With r2SCAN+SOC, we obtain for rhombohedral C5Nb2Si2Ti (space group R3m, #160) a DOS within ~0.2 eV of E_F of 0.369 states/eV per atom.
Calculations on the tetragonal Ba4Mg3(101) surface (space group I4/mmm, #139) (12.5 Å thick layer) with v2-sregTM yield a DOS within ~0.2 eV of E_F of 1.140 states/eV per atom.
Calculations on the trigonal Ge2NiPdPt2(11-20) surface (space group P3m1, #156) (4.0 Å thick layer) with GGA-PBEsol yield a DOS within ~0.2 eV of E_F of 0.678 states/eV per atom.
With r²SCAN, we obtain for MgCoB (space group P4/nmm) a DOS within ~0.2 eV of E_F of 0.210 states/eV per atom, a ħω_p (directional average) of 3.956 eV, an intraband plasma energy for polarisation parallel to the basal plane of 4.368 eV, a Drude ħω_p (c-axis component) of 2.964 eV, a ρ_0λ averaged over transport directions of 19.15 10⁻¹⁶ Ω m² and an in-plane ρ_0 × λ (⊥ c) of 16.56 10⁻¹⁶ Ω m².
With r²SCAN, we obtain for cubic CuTiV2 (space group F-43m, #216) a DOS within ~0.2 eV of E_F of 1.085 states/eV per atom, a ⟨v_F⟩ of 2.352 10⁵ m/s, a ħω_p (directional average) of 3.973 eV and a ρ_0λ averaged over transport directions of 8.909 10⁻¹⁶ Ω m².
Calculations on trigonal C2Ta2TiW (space group P3m1, #156) with HISS yield a DOS within ~0.2 eV of E_F of 0.171 states/eV per atom.
Calculations on monoclinic InNi3Sn3 (space group Cm, #8) with GGA-PBEsol yield a DOS within ~0.2 eV of E_F of 0.470 states/eV per atom.
Calculations on tetragonal Hf4MoNb4 (space group I4/mmm, #139) (-2.4% strain applied along the [100] axis) with GGA-PBEsol yield a DOS within ~0.2 eV of E_F of 1.493 states/eV per atom, a strain energy of 5.168 meV/atom and a uniaxial stress (+ tensile, − compressive) of -3.517 GPa.
With GGA-PBEsol, we obtain for tetragonal CoCu2RuTi4 (space group P4mm, #99) a DOS within ~0.2 eV of E_F of 0.773 states/eV per atom, a spin polarisation near the Fermi level of -3.53 % and a largest on-site spin moment of 0.990 μ_B.
Calculations on cubic Al2Ir (space group Fm-3m, #225) (+2% strain along the [111] axis, no transverse cell relaxation) with SCAN yield a DOS within ~0.2 eV of E_F of 0.399 states/eV per atom, a ⟨v_F⟩ of 8.811 10⁵ m/s, a strain energy of 4.930 meV/atom and a uniaxial stress (+ tensile, − compressive) of 4.727 GPa.
With GGA-PBEsol, we obtain for monoclinic CFe2P2Sr2 (space group C2/m, #12) a DOS within ~0.2 eV of E_F of 0.568 states/eV per atom.
Calculations on the (100) surface of Hf2MoZn2 (space group Cmmm) (3.6 Å film) with r2SCAN+SOC yield a DOS within ~0.2 eV of E_F of 0.962 states/eV per atom.
Calculations on monoclinic Cu2In2Sb (space group C2/m, #12) with r²SCAN yield a DOS within ~0.2 eV of E_F of 0.322 states/eV per atom.
With r²SCAN, we obtain for the (110) surface of LaYCu2 (space group Fm-3m) (7.5 Å film) (remark: doubtful) a DOS within ~0.2 eV of E_F of 0.915 states/eV per atom.
With GGA-PBEsol, we obtain for rhombohedral Al5As2NSb2 (space group R3m, #160) a DOS within ~0.2 eV of E_F of 0.130 states/eV per atom.
Calculations on tetragonal GaNaO4V (space group I-4, #82) with PBEsol+SOC yield a DOS within ~0.2 eV of E_F of 0.587 states/eV per atom, a largest on-site spin moment of 0.909 μ_B and a maximum absolute site-resolved orbital moment m_orb of 0.030 μ_B.
With r²SCAN, we obtain for orthorhombic AlGa (space group Amm2, #38) a DOS within ~0.2 eV of E_F of 0.335 states/eV per atom.
With r²SCAN, we obtain for hexagonal Al6Ga2Mn (space group P-62m, #189) a DOS within ~0.2 eV of E_F of 0.320 states/eV per atom.
Calculations on orthorhombic NbNi (space group Pmma, #51) with r²SCAN yield a DOS within ~0.2 eV of E_F of 1.056 states/eV per atom, a ⟨v_F⟩ of 3.137 10⁵ m/s, a ħω_p (directional average) of 5.405 eV and a ρ_0λ averaged over transport directions of 7.367 10⁻¹⁶ Ω m².
Calculations on the orthorhombic CdPbSnTe3(100) surface (space group Imm2, #44) (6.6 Å thick layer) with vdW-DF2 (remark: doubtful) yield a DOS within ~0.2 eV of E_F of 0.416 states/eV per atom.
Calculations on the (100) surface of Fe5Ni7 (space group C2/m) (10.5 Å film) with HSE (remark: doubtful: the cells may be in different spin or electronic states, so their differences needn't come from the stated change) yield a DOS within ~0.2 eV of E_F of 0.196 states/eV per atom, a spin polarisation near the Fermi level of -4.59 % and a largest on-site spin moment of 3.467 μ_B.
With HSE, we obtain for orthorhombic AgTa3 (space group Cmmm, #65) (under 8 GPa) a DOS within ~0.2 eV of E_F of 0.605 states/eV per atom, a ⟨v_F⟩ of 4.943 10⁵ m/s, a Voigt–Reuss–Hill shear modulus of 61.42 GPa, a Hill Young's modulus E_H of 167.5 GPa, a Hill-averaged Poisson ratio of 0.363 and an isotropic aggregate V_P of 4.258 km s⁻¹.
Calculations on Ba2Ag4InPb3 (space group P-4m2) with HSE03 yield a DOS within ~0.2 eV of E_F of 0.482 states/eV per atom.
With HSE, we obtain for hexagonal AuC2SnW4 (space group P-6m2, #187) a DOS within ~0.2 eV of E_F of 0.579 states/eV per atom.
Calculations on hexagonal AlIrZr (space group P-62m, #189) with HSEsol yield a DOS within ~0.2 eV of E_F of 0.428 states/eV per atom.
With mBEEF, we obtain for tetragonal CoPt2Zn (space group P4mm, #99) a DOS within ~0.2 eV of E_F of 0.448 states/eV per atom, a ⟨v_F⟩ of 5.816 10⁵ m/s, a spin polarisation near the Fermi level of -19.55 % and a largest on-site spin moment of 1.951 μ_B.
With AM05, we obtain for RhNiP (space group P-62m) a DOS within ~0.2 eV of E_F of 0.478 states/eV per atom.
Calculations on the trigonal HfMnSb2(10-10) surface (space group P-3m1, #164) (3.4 Å thick layer) with HSE12 yield a DOS within ~0.2 eV of E_F of 0.192 states/eV per atom, a spin polarisation near the Fermi level of 63.68 % and a largest on-site spin moment of 4.376 μ_B.
Calculations on tetragonal CaNTl (space group P4/nmm, #129) with optB88-vdW yield a DOS within ~0.2 eV of E_F of 0.170 states/eV per atom.
Calculations on CaMn2Bi2 (space group P21/m) with GGA-PBEsol (remark: not the ground state) yield a DOS within ~0.2 eV of E_F of 0.659 states/eV per atom, a spin polarisation near the Fermi level of -18.21 % and a largest on-site spin moment of 3.483 μ_B. When CaMn2Bi2 (trigonal CaAl2Si2-type, P-3m1) is measured, the ordered moment is 3.85 μB (for Mn, neutron diffraction).
Calculations on cubic InMn (space group Pm-3m, #221) with GGA-PBEsol (remark: not the ground state) yield a DOS within ~0.2 eV of E_F of 0.927 states/eV per atom, a ⟨v_F⟩ of 3.462 10⁵ m/s, a spin polarisation near the Fermi level of -59.61 % and a largest on-site spin moment of 3.174 μ_B.
With SG4, we obtain for orthorhombic B2Fe (space group Pmmn, #59) a DOS within ~0.2 eV of E_F of 0.297 states/eV per atom.